At the PBEsol level, Sc4Pd3Zn (P4/mmm) shows an average volume per atom of 17.5 Å³ per atom. At the r2SCAN level, RbTlRhF6 (rubidium thallium rhodium fluoride) (P312, no. 149) shows an in-plane electron effective mass m*_ab of 18 m_e. According to r2SCAN, Ce3Pa2PuN6 (cerium protactinium plutonium nitride) (C2/m, no. 12) has an enthalpy of formation of -1.75 eV/atom. According to r²SCAN shifted to the HSE06 gap, FrLa2F7 (Cmmm) has an E_onset (direct absorption, α = 1/μm) of 8.36 eV, a calculated absorption edge offset above E_g of 0.23 eV, an E_onset (direct absorption, α = 10/μm) of 8.77 eV, a direct-transition absorption coefficient α(589 nm) of 0.00 per μm and a maximum theoretical PV efficiency for a 0.5-micrometer-thick absorber (direct absorption only) of 0.0 %. At the r2SCAN level, Cr6C (C2/m) shows a max. atomic moment of 2.42 μ_B, a magnetization of 0.00 T and an abs((N_↑ − N_↓)/(N_↑ + N_↓)) at E_F of 0.00 %. Experimentally, Pb2CoTeO6 (R-3) has a = 5.678 Å (rhombohedral ordered double perovskite, 295 K, hexagonal setting, X-ray powder diffraction). Experimentally, Pb2CoTeO6 (cubic, Fm-3m) has a density of 8.994 g/cm³ (single crystal, X-ray density from cell). At the HSE06 level, Pb2CoTeO6 (R-3) shows an a-axis lattice constant of 5.696 Å, a c-axis lattice parameter of 13.74 Å, a density of 8.991 g/cc, a mean NN distance of 2.073 Å, a shortest center-to-vertex distance in the Te coordination polyhedron of 1.921 Å and a longest Te bond length in the first coordination shell of 1.921 Å. According to SCAN, TaPt4S7Se3 (P3m1) has a density of states within about 0.4 eV of the Fermi energy of 0.170 states/eV per atom. According to r²SCAN+rVV10 with HSE06 band edges, CuBSe2(110) (I-42d) covered by RbTmS2(10-14) (R-3m) (remark: 4f levels left out) has a barrier height for holes going from the film to the substrate of -1.05 eV and a barrier height for electrons going from the substrate to the film of -0.212 eV. At the DD-RSH-CAM level, antisite aluminum on the arsenic sublattice (Al_As) in Ca3Al2As4 (calcium aluminum arsenide) (C2/c, no. 15) (crystallographic site 8f, atomic coordinates (0.11, 0.33, 0.48)) shows an ε(2+/+) − E_v of 0.21 eV, an E_c − ε(2+/+) of 1.66 eV, an ε(+/0) − E_v of 0.56 eV, an E_c − ε(+/0) of 1.31 eV, an ε(0/-) − E_v of 0.65 eV and an E_c − ε(0/-) of 1.21 eV. According to r²SCAN+D3(BJ)-ATM, ordered HfS1.5Se0.5 (Pm, no. 6) (-1.5% (100) biaxial strain) has an average volume per atom of 22.8 Å³ per atom. At the r2SCAN level, intermetallic Y2PtCu (Pmc21, no. 26) shows a C11 of 131 GPa, a C12 of 81.7 GPa, a C13 of 74.1 GPa, a C22 of 129 GPa, a C23 of 68.5 GPa and a C33 of 120 GPa. According to r²SCAN+U, CaCuP2O7 (P-1) has an energy above the convex hull of 24 meV atom⁻¹ and a density of 3.59 g/cc. At the r2SCAN level, C15 PbAu2 shows a real dielectric function ε_1(633 nm) of -4.4 and an imaginary part of the dielectric function at 633 nm of 19. At the r²SCAN+D3(BJ) level, ordered PtS0.5Se1.5 (Cm, no. 8) (at 4 gigapascals) shows a density of states within about 0.2 eV of the Fermi energy of 0.175 states/eV per atom. At the r2SCAN level, La3B2N4(011) surface (Immm, no. 71) (N termination above La) shows a work function of 3.07 eV. At the r2SCAN level, Cu2InScO4 (copper indium scandium oxide) (C2/m, no. 12) shows an enthalpy of formation of -1.94 eV/atom. At the HSE06 level, MnRb2Cl2F2 (I4/mmm, no. 139) shows a calculated min. direct gap of 5.80 eV. According to r²SCAN+rVV10, BaAsS3 (P21/c, no. 14) has a 5p-projected electron count per Ba site in the occupied bands of 6.0, an occupied Ba 5p band center relative to the valence band maximum of -11.74 eV, a 4s-projected electron count per As site in the occupied bands of 1.4, an occupied As 4s band center relative to the valence band maximum of -12.33 eV, a 4p-projected electron count per As site in the occupied bands of 2.9 and a 3p-projected electron count per S site in the occupied bands of 4.8. According to r²SCAN+SOC, hole transport in La3MgAlS7 (lanthanum magnesium aluminum sulfide) (P63, no. 173) has a thermopower S with 1e+18 carriers/cm³ at 300 K of 534 uV/K, a thermopower S with 1e+19 carriers/cm³ at 300 K of 340 uV/K, a thermopower S with 1e+20 carriers/cm³ at 300 K of 170 uV/K and a thermopower S with 1e+21 carriers/cm³ at 300 K of 62 uV/K. At the r²SCAN+rVV10 level, the BaZnF4(010) (Cmc21)/Cs2HgO2(001) (I4/mmm) interface shows a separation work of 0.394 J/m2, a shortest interatomic distance across the interface of 2.48 Å and an interfacial dipole of 2.04 eV. According to r²SCAN+rVV10, RhSbBr6 (C2, no. 5) has a mean Bader charge on rhodium atoms of 0.73 e, a mean Bader charge on antimony atoms of 1.41 e and a mean Bader charge on bromine atoms of -0.36 e. At the HSE06 level, Tl2Cu3Br8 (thallium copper bromide) (C2/m, no. 12) shows a calculated bandgap energy of 0.66 eV. At the r²SCAN+rVV10 level, the LuS(100) (Fm-3m)/MgAs4(100) (P41212) interface shows a shortest interatomic distance across the interface of 2.70 Å and an interfacial dipole of -2.07 eV. According to r2SCAN, RhSO4F (P-1, no. 2) has an energy above the convex hull of 0.0 meV atom⁻¹, a cohesion energy of 4.28 eV/atom and a density of 4.43 g/cc.